Experimental results

La7VSe5O7 (Cmcm, 80 atoms per cell, single crystal, single-crystal X-ray diffraction) | measured | unit cell volume 1656 Å³
Sr2Zn2As3 (C2/m, Z = 4, 173 K, diffraction) | measured | unit cell volume 668.1 Å³
ErMn2O5 (Pbam, Z = 4, diffraction) | measured | unit cell volume 345.1 Å³
YbB4 (tetragonal, P4/mbm, 20 atoms per cell) | measured | unit cell volume 198.2 Å³